{"formula": "Ba3ZnRu2O9", "sg": "P-3m1", "xc": "r²SCAN", "phonon contribution to the entropy (T = 50 K) [J/(mol K)]": 22, "phonon contribution to the entropy (T = 100 K) [J/(mol K)]": 92, "phonon contribution to the entropy (T = 200 K) [J/(mol K)]": 232, "phonon contribution to the entropy (T = 298 K) [J/(mol K)]": 346, "phonon contribution to the entropy (T = 600 K) [J/(mol K)]": 580, "phonon contribution to the entropy (T = 1000 K) [J/(mol K)]": 765}
{"formula": "tetragonal NbMnPd6", "sg": "P4/mmm, tetragonal", "xc": "r2SCAN, quasi-harmonic to first order, at constant pressure, with the electrons' part, if any", "r2SCAN isobaric heat capacity at 300 K [J/(mol K)]": 197.6}
{"formula": "tetragonal RhPd2Pt", "sg": "P4/mmm, tetragonal", "xc": "r²SCAN", "convex hull distance ΔE_hull [meV per atom]": 60, "cohesive energy [eV atom⁻¹]": 4.80, "N(EF) [per eV per atom]": 1.30, "γ_bare [mJ/(mol K²)]": 12.24, "D_calc [g cm⁻³]": 14.31, "E_form (SOC) [eV atom⁻¹]": 0.031}
{"formula": "trigonal CaNi2As2", "sg": "P-3m1, trigonal", "xc": "r²SCAN", "convex hull distance ΔE_hull [meV per atom]": 53, "cohesive energy [eV atom⁻¹]": 4.10, "N(EF) [per eV per atom]": 0.58, "γ_bare [mJ/(mol K²)]": 6.85, "D_calc [g cm⁻³]": 5.71, "measured": "CaNi2As2 (I4/mmm): Sommerfeld coefficient 9.3 mJ/(mol K²) (from 2 to 10 K, from the heat capacity, on a single crystal)"}
{"formula": "CaTi3O7", "sg": "Pnma", "xc": "r²SCAN", "phonon contribution to the entropy (T = 50 K) [J/(mol K)]": 10, "phonon contribution to the entropy (T = 100 K) [J/(mol K)]": 44, "phonon contribution to the entropy (T = 200 K) [J/(mol K)]": 125, "phonon contribution to the entropy (T = 298 K) [J/(mol K)]": 198, "phonon contribution to the entropy (T = 600 K) [J/(mol K)]": 358, "phonon contribution to the entropy (T = 1000 K) [J/(mol K)]": 490}
{"formula": "VO(SeO3)·H2O", "sg": "P-1", "xc": "r2SCAN+U+rVV10", "phonon contribution to the entropy (T = 50 K) [J/(mol K)]": 9.9, "phonon contribution to the entropy (T = 100 K) [J/(mol K)]": 37.8, "phonon contribution to the entropy (T = 200 K) [J/(mol K)]": 99.9, "phonon contribution to the entropy (T = 298 K) [J/(mol K)]": 152.1, "phonon contribution to the entropy (T = 600 K) [J/(mol K)]": 270.0, "phonon contribution to the entropy (T = 1000 K) [J/(mol K)]": 368.1}
{"formula": "amorphous Co0.7Hf0.15Si0.15", "xc": "r²SCAN", "remark": "a learned potential made the glass", "phonon entropy Sph (T = 300 K) [k_B per atom]": 3.62, "zero-point vibrational energy [meV per atom]": 37.4}
{"formula": "Mo2Ag3Co3", "sg": "Amm2", "case": "-1.5% uniaxial strain along [010]", "xc": "PBEsol+DMFT", "linear specific heat coefficient γ [mJ/(mol K²)]": 25.288}